| formula | space group | case | observed | theory | remark | result |
|---|---|---|---|---|---|---|
| tetragonal SrFeRhP2 | I-4m2 | - | - | optPBE-vdW | - | computed band gap 0.00 eV |
| orthorhombic Mg6GaSi | Amm2 | - | - | r2SCAN | - | states at the Fermi level 0.38 per eV per atom |
| 6H-SiC (000-1)–Ti2N interface | - | - | - | r2SCAN | - | interface energy 1.95 J/m² |
| rhombohedral Bi4Co6O19 | R3 | - | - | r2SCAN+U | - | log moment slope with log volume 0.21; hydrostatic bulk modulus 141 GPa |
| Cu3Zn(OH)6Cl2 | P-3m1 | - | - | r2SCAN+rVV10 | - | elastic constant (C11) 116 GPa; elastic constant (C12) 50.4 GPa; elastic constant (C13) 26.2 GPa; elastic constant (C33) 67.1 GPa; elastic constant (C44) 19.4 GPa; elastic constant (C14) 1.2 GPa |
| tetragonal CoPt9In2 | P4/mmm | - | - | r2SCAN | - | shear modulus 70.1 GPa; Young's modulus 191 GPa; Poisson ratio 0.36; density 18.1 g/cm³; hydrostatic bulk modulus 226 GPa; universal anisotropy index 0.36 |
| Sn3GeBr8 | R-3m | - | - | r2SCAN+rVV10 | - | volume 32.8 Å³ per atom |
| tetragonal YCr2Si2 | I4/mmm | biaxial ε_∥ = +2%, (001) plane | - | AM05 | - | density of states within about 0.2 eV of the Fermi level 0.461 states/eV per atom; largest spin moment on one atom 1.785 μB; energy relative to the unstrained cell 8.213 meV/atom; mean in-plane stress, positive in tension 4.147 GPa |
| triclinic Ba5Sr2Ca12 | P-1 | - | - | r2SCAN | - | volume 50.7 Å³ per atom |
| tetragonal ZnInGa5 | P4/mmm | - | - | r2SCAN | - | absorption of a small sphere in water (400 to 700 nm) 4.2 μm²/μm³; absorption of a small sphere in water (700 to 1350 nm) 1.1 μm²/μm³ |
| tetragonal VCoNi2 | P4/mmm | - | - | r2SCAN | - | field gradient Vzz (V) 0.16 ×10²¹ V/m²; field gradient's asymmetry (V) 0.00; quadrupole coupling size (V) 0.199 MHz; highest NQR line (V) 0.043 MHz; field gradient Vzz (Co) -1.50 ×10²¹ V/m²; field gradient's asymmetry (Co) 0.00 |
| NbCoCu | Amm2 | - | - | r2SCAN | - | density of states within about 0.4 eV of the Fermi level 0.917 states/eV per atom; spin polarisation near the Fermi level -13.21 %; largest spin moment on one atom 1.768 μB |
| tetragonal Rb2WI2Cl4 | I4/mmm | - | - | r2SCAN+U+rVV10 shifted to the HSE06 gap | - | computed onset above band gap 1.88 eV; onset of direct absorption at 10 per μm 3.35 eV; direct absorption at 589 nm 0.15 per μm; efficiency of an ideal solar cell 0.5 μm thick by direct absorption 3.7 % |
| tetragonal Cu2BeSnSe4 | I-4 | point defect Al_Be, at the allowed chemical potentials that minimize its formation energy | - | r2SCAN with HSE06 band edges | - | formation energy with Fermi level in mid gap 0.29 eV |
| orthorhombic Na2MgF4 | Pbam | - | - | r2SCAN | - | energy above hull 12 meV/atom; cohesive energy 4.39 eV/atom; density 2.97 g/cm³ |
| tetragonal V2MoFe | P4/mmm | neutral vanadium-on-Fe antisite defect, 32-atom supercell, referenced to the pure elements | - | PBEsol | - | formation energy 0.05 eV |
| orthorhombic potassium thioantimonate | - | - | highest zone-centre phonon = 390 cm⁻¹ (powder, Raman) | r2SCAN+rVV10 | without LO-TO splitting | highest zone-center phonon 377 cm⁻¹ |
| hexagonal CaRh3GaSi | P-6m2 | - | - | r2SCAN | - | nearest neighbours (Rh–Si) 2.41 Å; nearest neighbours (Rh–Ga) 2.46 Å; nearest neighbours (Ca–Si) 3.26 Å |
| triclinic La6CrGe2Se14 | P1 | - | - | HSE06 | - | computed band gap 1.54 eV |
| SrAl2As2 | P2/m | - | - | r2SCAN | - | electron density of states mass 0.55 m_e; effective density of conduction states at 300 K 1e+19 per cm³; distance to the next conduction band 0.22 eV; hole mass 0.53 m_e; hole density of states mass 0.70 m_e; effective density of valence states at 300 K 1.5e+19 per cm³ |
| (H3O)SbF6 | I213 | - | - | r2SCAN+rVV10 | - | field gradient Vzz (Sb) 0.84 ×10²¹ V/m²; field gradient's asymmetry (Sb) 0.00; quadrupole coupling size (Sb) 11.0 MHz; highest NQR line (Sb) 3.29 MHz; field gradient Vzz (O) -15.6 ×10²¹ V/m²; field gradient's asymmetry (O) 0.00 |
| ZnGaAlGeN4 | I-4 | - | - | HSE06 | - | computed least direct gap 3.69 eV; density 5.44 g/cm³; energy above competing phases 11 meV/atom |
| fluorite CaF2 (111) with an antifluorite K2Te (111) overlayer | - | - | - | r2SCAN+rVV10 with HSE06 band edges | - | valence offset (film less substrate) 5.42 eV; conduction offset (film less substrate) -1.30 eV |
| orthorhombic PrMnO3 | - | - | band gap = 1.0 eV (perovskite, 30 K, pump-probe reflectance action spectrum) | r2SCAN | 4f levels left out | computed band gap 0.00 eV |